Computed values

| Compound | Symmetry | Method | Remark | Result | experiment |
|---|---|---|---|---|---|
| GaAl2P3 | Cc | r²SCAN+rVV10 | - | r2SCAN phonon thermal conductivity in the a direction at 300 K from Boltzmann transport theory 38.68 W/(m·K); phonon thermal conductivity along b at 300 K from r²SCAN Boltzmann transport calculations 35.30 W/(m·K); lattice thermal conductivity κ_L in the c direction at 300 K from the phonon BTE with the r2SCAN functional 40.09 W/(m·K); mean free path above which phonons carry half of the heat at 300 K (Boltzmann transport, r²SCAN) 415.0 nm; directionally averaged lattice thermal conductivity κ_l at 300 K for a monoisotopic composition (Peierls–Boltzmann equation, r2SCAN) 38.72 W/(m·K); four-phonon contribution to the total scattering rate of heat-carrying phonons at 300 K (BTE, r2SCAN) 5.1 % | - |
| Sr6Sn2NF | Fm-3m | r²SCAN+rVV10 | - | r2SCAN phonon thermal conductivity in the a direction at 300 K from Boltzmann transport theory 1.72 W/(m·K); phonon thermal conductivity along b at 300 K from r²SCAN Boltzmann transport calculations 1.72 W/(m·K); lattice thermal conductivity κ_L in the c direction at 300 K from the phonon BTE with the r2SCAN functional 1.72 W/(m·K); mean free path above which phonons carry half of the heat at 300 K (Boltzmann transport, r²SCAN) 6.3 nm; directionally averaged lattice thermal conductivity κ_l at 300 K for a monoisotopic composition (Peierls–Boltzmann equation, r2SCAN) 1.72 W/(m·K); four-phonon contribution to the total scattering rate of heat-carrying phonons at 300 K (BTE, r2SCAN) 15.3 % | - |
| Si2Te3 | P-31m | r²SCAN+rVV10 | without scattering by electrons | r2SCAN phonon thermal conductivity in the a direction at 300 K from Boltzmann transport theory 4.55 W/(m·K); phonon thermal conductivity along b at 300 K from r²SCAN Boltzmann transport calculations 4.55 W/(m·K); lattice thermal conductivity κ_L in the c direction at 300 K from the phonon BTE with the r2SCAN functional 0.99 W/(m·K); directionally averaged lattice thermal conductivity κ_l at 300 K for a monoisotopic composition (Peierls–Boltzmann equation, r2SCAN) 3.40 W/(m·K); lattice thermal conductivity along the most conductive direction at 300 K (BTE, r2SCAN) 4.55 W/(m·K) | - |
| ScSbS3 | P2_1/m | r²SCAN+rVV10 | - | r2SCAN phonon thermal conductivity in the a direction at 300 K from Boltzmann transport theory 5.61 W/(m·K); phonon thermal conductivity along b at 300 K from r²SCAN Boltzmann transport calculations 8.73 W/(m·K); lattice thermal conductivity κ_L in the c direction at 300 K from the phonon BTE with the r2SCAN functional 1.31 W/(m·K); mean free path above which phonons carry half of the heat at 300 K (Boltzmann transport, r²SCAN) 64.7 nm; directionally averaged lattice thermal conductivity κ_l at 300 K for a monoisotopic composition (Peierls–Boltzmann equation, r2SCAN) 5.23 W/(m·K); four-phonon contribution to the total scattering rate of heat-carrying phonons at 300 K (BTE, r2SCAN) 4.1 % | - |
| Mg3Bi2 | P4_2/nmc | r²SCAN | - | r2SCAN phonon thermal conductivity in the a direction at 300 K from Boltzmann transport theory 3.11 W/(m·K); phonon thermal conductivity along b at 300 K from r²SCAN Boltzmann transport calculations 3.11 W/(m·K); lattice thermal conductivity κ_L in the c direction at 300 K from the phonon BTE with the r2SCAN functional 1.10 W/(m·K); mean free path above which phonons carry half of the heat at 300 K (Boltzmann transport, r²SCAN) 20.4 nm; directionally averaged lattice thermal conductivity κ_l at 300 K for a monoisotopic composition (Peierls–Boltzmann equation, r2SCAN) 2.47 W/(m·K); four-phonon contribution to the total scattering rate of heat-carrying phonons at 300 K (BTE, r2SCAN) 17.1 % | Mg3Bi2 (P-3m1): thermal conductivity 2.36 W/(m K) (in the basal plane, 300 K, less the electrons' part, PPMS thermal transport), thermal conductivity 1.59 W/(m K) (in the basal plane, 295 K, less the electrons' part, PPMS thermal transport) |
| Ca4HoO(BO3)3 | Cm | r²SCAN | - | r2SCAN phonon thermal conductivity in the a direction at 300 K from Boltzmann transport theory 1.44 W/(m·K); phonon thermal conductivity along b at 300 K from r²SCAN Boltzmann transport calculations 1.51 W/(m·K); lattice thermal conductivity κ_L in the c direction at 300 K from the phonon BTE with the r2SCAN functional 2.01 W/(m·K); mean free path above which phonons carry half of the heat at 300 K (Boltzmann transport, r²SCAN) 4.5 nm; directionally averaged lattice thermal conductivity κ_l at 300 K for a monoisotopic composition (Peierls–Boltzmann equation, r2SCAN) 1.71 W/(m·K); four-phonon contribution to the total scattering rate of heat-carrying phonons at 300 K (BTE, r2SCAN) 27.0 % | - |
| CuAlTeSe | Cc | r²SCAN | - | r2SCAN phonon thermal conductivity in the a direction at 300 K from Boltzmann transport theory 6.57 W/(m·K); phonon thermal conductivity along b at 300 K from r²SCAN Boltzmann transport calculations 6.19 W/(m·K); lattice thermal conductivity κ_L in the c direction at 300 K from the phonon BTE with the r2SCAN functional 7.10 W/(m·K); mean free path above which phonons carry half of the heat at 300 K (Boltzmann transport, r²SCAN) 157.7 nm; directionally averaged lattice thermal conductivity κ_l at 300 K for a monoisotopic composition (Peierls–Boltzmann equation, r2SCAN) 6.74 W/(m·K); four-phonon contribution to the total scattering rate of heat-carrying phonons at 300 K (BTE, r2SCAN) 12.4 % | - |
| La3YO6 | R-3 | r²SCAN | - | r2SCAN phonon thermal conductivity in the a direction at 300 K from Boltzmann transport theory 7.62 W/(m·K); phonon thermal conductivity along b at 300 K from r²SCAN Boltzmann transport calculations 7.62 W/(m·K); lattice thermal conductivity κ_L in the c direction at 300 K from the phonon BTE with the r2SCAN functional 6.59 W/(m·K); mean free path above which phonons carry half of the heat at 300 K (Boltzmann transport, r²SCAN) 92.8 nm; directionally averaged lattice thermal conductivity κ_l at 300 K for a monoisotopic composition (Peierls–Boltzmann equation, r2SCAN) 7.28 W/(m·K); four-phonon contribution to the total scattering rate of heat-carrying phonons at 300 K (BTE, r2SCAN) 3.0 % | - |
| BaTi6O13 | P-1 | r²SCAN | - | r2SCAN phonon thermal conductivity in the a direction at 300 K from Boltzmann transport theory 2.32 W/(m·K); phonon thermal conductivity along b at 300 K from r²SCAN Boltzmann transport calculations 2.35 W/(m·K); lattice thermal conductivity κ_L in the c direction at 300 K from the phonon BTE with the r2SCAN functional 2.15 W/(m·K); mean free path above which phonons carry half of the heat at 300 K (Boltzmann transport, r²SCAN) 26.5 nm; directionally averaged lattice thermal conductivity κ_l at 300 K for a monoisotopic composition (Peierls–Boltzmann equation, r2SCAN) 2.33 W/(m·K); four-phonon contribution to the total scattering rate of heat-carrying phonons at 300 K (BTE, r2SCAN) 6.0 % | - |
| MgCo2O4 | Pnma | r²SCAN | - | r2SCAN phonon thermal conductivity in the a direction at 300 K from Boltzmann transport theory 6.77 W/(m·K); phonon thermal conductivity along b at 300 K from r²SCAN Boltzmann transport calculations 26.25 W/(m·K); lattice thermal conductivity κ_L in the c direction at 300 K from the phonon BTE with the r2SCAN functional 9.59 W/(m·K); mean free path above which phonons carry half of the heat at 300 K (Boltzmann transport, r²SCAN) 24.1 nm; directionally averaged lattice thermal conductivity κ_l at 300 K for a monoisotopic composition (Peierls–Boltzmann equation, r2SCAN) 14.39 W/(m·K); four-phonon contribution to the total scattering rate of heat-carrying phonons at 300 K (BTE, r2SCAN) 8.9 % | - |
| AgPtO2 | P2/m | r²SCAN | - | r2SCAN phonon thermal conductivity in the a direction at 300 K from Boltzmann transport theory 3.57 W/(m·K); phonon thermal conductivity along b at 300 K from r²SCAN Boltzmann transport calculations 18.54 W/(m·K); lattice thermal conductivity κ_L in the c direction at 300 K from the phonon BTE with the r2SCAN functional 6.79 W/(m·K); mean free path above which phonons carry half of the heat at 300 K (Boltzmann transport, r²SCAN) 18.5 nm; directionally averaged lattice thermal conductivity κ_l at 300 K for a monoisotopic composition (Peierls–Boltzmann equation, r2SCAN) 9.53 W/(m·K); four-phonon contribution to the total scattering rate of heat-carrying phonons at 300 K (BTE, r2SCAN) 20.9 % | - |
| WO3 | Pbcm | r²SCAN | - | r2SCAN phonon thermal conductivity in the a direction at 300 K from Boltzmann transport theory 10.16 W/(m·K); phonon thermal conductivity along b at 300 K from r²SCAN Boltzmann transport calculations 5.91 W/(m·K); lattice thermal conductivity κ_L in the c direction at 300 K from the phonon BTE with the r2SCAN functional 7.46 W/(m·K); mean free path above which phonons carry half of the heat at 300 K (Boltzmann transport, r²SCAN) 14.8 nm; directionally averaged lattice thermal conductivity κ_l at 300 K for a monoisotopic composition (Peierls–Boltzmann equation, r2SCAN) 7.16 W/(m·K); four-phonon contribution to the total scattering rate of heat-carrying phonons at 300 K (BTE, r2SCAN) 8.4 % | - |
| CuBe2GaSe4 | I-42m | r²SCAN | - | r2SCAN phonon thermal conductivity in the a direction at 300 K from Boltzmann transport theory 17.79 W/(m·K); phonon thermal conductivity along b at 300 K from r²SCAN Boltzmann transport calculations 17.79 W/(m·K); lattice thermal conductivity κ_L in the c direction at 300 K from the phonon BTE with the r2SCAN functional 15.26 W/(m·K); mean free path above which phonons carry half of the heat at 300 K (Boltzmann transport, r²SCAN) 175.0 nm; directionally averaged lattice thermal conductivity κ_l at 300 K for a monoisotopic composition (Peierls–Boltzmann equation, r2SCAN) 17.67 W/(m·K); four-phonon contribution to the total scattering rate of heat-carrying phonons at 300 K (BTE, r2SCAN) 9.2 % | - |
| BeCdGe2Sb4 | I-4 | r²SCAN | - | r2SCAN phonon thermal conductivity in the a direction at 300 K from Boltzmann transport theory 12.79 W/(m·K); phonon thermal conductivity along b at 300 K from r²SCAN Boltzmann transport calculations 12.79 W/(m·K); lattice thermal conductivity κ_L in the c direction at 300 K from the phonon BTE with the r2SCAN functional 10.27 W/(m·K); mean free path above which phonons carry half of the heat at 300 K (Boltzmann transport, r²SCAN) 311.3 nm; directionally averaged lattice thermal conductivity κ_l at 300 K for a monoisotopic composition (Peierls–Boltzmann equation, r2SCAN) 12.24 W/(m·K); four-phonon contribution to the total scattering rate of heat-carrying phonons at 300 K (BTE, r2SCAN) 14.0 % | - |
| LaVN3 | P1 | r²SCAN | - | r2SCAN phonon thermal conductivity in the a direction at 300 K from Boltzmann transport theory 7.88 W/(m·K); phonon thermal conductivity along b at 300 K from r²SCAN Boltzmann transport calculations 6.28 W/(m·K); lattice thermal conductivity κ_L in the c direction at 300 K from the phonon BTE with the r2SCAN functional 5.68 W/(m·K); mean free path above which phonons carry half of the heat at 300 K (Boltzmann transport, r²SCAN) 46.2 nm; directionally averaged lattice thermal conductivity κ_l at 300 K for a monoisotopic composition (Peierls–Boltzmann equation, r2SCAN) 6.86 W/(m·K); four-phonon contribution to the total scattering rate of heat-carrying phonons at 300 K (BTE, r2SCAN) 4.9 % | - |
| Sn2MoO6 | P4_2/mnm | r²SCAN | without scattering by spins | r2SCAN phonon thermal conductivity in the a direction at 300 K from Boltzmann transport theory 16.63 W/(m·K); phonon thermal conductivity along b at 300 K from r²SCAN Boltzmann transport calculations 16.63 W/(m·K); lattice thermal conductivity κ_L in the c direction at 300 K from the phonon BTE with the r2SCAN functional 15.15 W/(m·K); directionally averaged lattice thermal conductivity κ_l at 300 K for a monoisotopic composition (Peierls–Boltzmann equation, r2SCAN) 16.64 W/(m·K); lattice thermal conductivity along the most conductive direction at 300 K (BTE, r2SCAN) 16.63 W/(m·K) | - |